LaAl2Ge2 (P-3m1), +1% uniaxial strain along [0001] by r²SCAN -> c-axis resistivity scaling figure of merit (ρ_0λ) 68.75 10⁻¹⁶ Ω m², E(ε) − E(0) 0.691 meV atom⁻¹, axial stress under uniaxial loading (tensile positive) 0.868 GPa
β-HgS (F-43m, #216) by PBEsol (remark: doubtful) -> coefficient of linear expansion at 300 K averaged over the three principal axes 2.818 ppm/°C, Grüneisen γ(300 K) 0.334 [measured: linear thermal expansion coefficient = 7.7 10⁻⁶/K (zincblende, 300 K)]
tetragonal Pt2Si (I4/mmm, #139) by PBE -> atomic volume 15.8 Å^3/atom [measured: volume = 15.49 Å³/atom (diffraction)]
orthorhombic ordered NbAs0.5P0.5 (Imm2, #44), -1% (001) biaxial strain by PET-OMAD-S (machine-learned potential) -> atomic volume 16.2 Å^3/atom
orthorhombic IrCd2 (Cmcm, #63) by r²SCAN -> net spin moment 0.00 μB per atom
hcp Sc, pressure: 4 GPa by LDA -> near-Fermi-level density of states (DOS, window half-width ≈ 0.2 eV) 1.750 states/eV per atom, mean magnitude of the group velocity on the Fermi surface 2.750 10⁵ m/s
Na2Tl2SiSe4 (C2/c) by r²SCAN+rVV10 -> formation energy from the elements -0.82 eV/atom
MnGa2F8 (P-1) by r²SCAN+rVV10 -> atomic volume 12.4 Å^3/atom
tetragonal MgPtSn (P4_2/mmc, #131) by r²SCAN -> atomic volume 20.9 Å^3/atom
hexagonal Li2PtF (P6_3/mmc, #194) by r²SCAN+rVV10 -> net spin moment 0.00 μB per atom
trigonal PbZnSSe (P3m1, #156) by r²SCAN+rVV10 -> harmonic mean of the directional hole effective masses 0.667 mₑ
monoclinic LiAsP2O7 (P2_1, #4) by at 0 K, r²SCAN -> largest clamped electro-optic coefficient 10.36 pm/V, clamped Pockels figure of merit n³r maximised over direction 46.6 pm/V, maximum clamped EO figure of merit n³r/ε_r (ε_r in the field direction) 6.69 pm/V
trigonal HfZrNbN3 (P-3m1, #164), uniaxial [11-20] strain of +2%, laterally clamped by PBE -> mean NN distance 2.242 angstrom, minimum first-shell distance around Zr 2.279 angstrom, largest Zr–ligand distance in the first coordination shell 2.331 angstrom
trigonal NbVC (P3m1, #156) by PET-OMAD-S (machine-learned potential) -> bulk modulus B_0 204 GPa
cubic BaB3C3 (Pm-3n, #223) by PBE -> ρ_calc 5.46 g/cm3, energy relative to the most stable decomposition products 534 meV atom⁻¹, E_coh per atom 6.05 eV/atom, density of states at the Fermi level 0.14 per eV per atom
AlB2-type ZrB2 (P6/mmm, #191), -2.4% (11-20) biaxial strain by PBEsol -> lowest zone-centre optic mode frequency (negative when imaginary) 476.7 cm⁻¹, electron-phonon coupling parameter 0.110, mean free path of electrons at 300 K 57.58 nm
tetragonal CuAlTe2 (I-42d, #122) by LDA -> atomic volume 26.1 Å^3/atom
monoclinic ordered RuPSe0.5S0.5 (P2_1, #4) by r²SCAN -> ρ_calc 6.51 g/cm3, energy relative to the most stable decomposition products 15 meV atom⁻¹, E_coh per atom 4.86 eV/atom
orthorhombic Rb2PtAs2 (Pnma, #62) by r²SCAN -> ρ_calc 5.26 g/cm3, energy relative to the most stable decomposition products -17 meV atom⁻¹, E_coh per atom 3.21 eV/atom
half-Heusler TiPdGe by LDA -> bulk modulus B_0 162 GPa
trigonal GaBP2 (P3m1, #156), +1% (0001) biaxial strain by PBEsol+D3 -> atomic volume 15.9 Å^3/atom
rhombohedral Li3Pd2Pt (R-3c, #167) by r²SCAN -> ρ_calc 8.71 g/cm3, energy relative to the most stable decomposition products 0 meV atom⁻¹, E_coh per atom 3.59 eV/atom, density of states at the Fermi level 0.37 per eV per atom
InGaAlAs3, (100)-cut slab, ~8 Å thick ({100} of the parent tetragonal lattice) by r²SCAN+D3(BJ) -> electron affinity χ 4.01 eV
PdZrF6 (R-3), compare: mixture by PBEsol against the same mixture -> energy above the competing phase assemblage at the GGA-PBEsol level 43 meV atom⁻¹
SrZn2N2 (P-3m1) by PBEsol -> bulk modulus B_0 122 GPa
rhombohedral BaThBr6 (R-3, #148) by HSE06 -> calculated bandgap 5.34 eV
defect chalcopyrite CdIn2Se4 by LDA -> formation energy from the elements -0.53 eV/atom
ZnTe with 5% CdTe, doped with 10^19.75 cm⁻³ P, grown at 1000 °C with anion share 0.2 by HSE (33% exact exchange) defect energies in mass action -> log10 of the p-type carrier density in 1/cm³ 19.67, log10 of the solubility limit in cm⁻³ 19.68, chemical potential excess over saturation 0.0293 eV
monoclinic CuMn2F6 (P2_1/c, #14) by r²SCAN+U -> atomic volume 11.5 Å^3/atom
tetragonal PtHg2 (P4/mmm, #123), uniaxial [110] strain of +3%, laterally clamped by r²SCAN -> lowest zone-centre optic mode frequency (negative when imaginary) 49.73 cm⁻¹
La2CuFeO6 (R-3) by r²SCAN+U -> ρ_calc 6.94 g/cm3
trigonal SrSn2As2 (P-3m1, #164) by r²SCAN -> atomic volume 29.9 Å^3/atom [measured: SrSn2As2 (R3m): volume = 27.27 Å³/atom (diffraction)]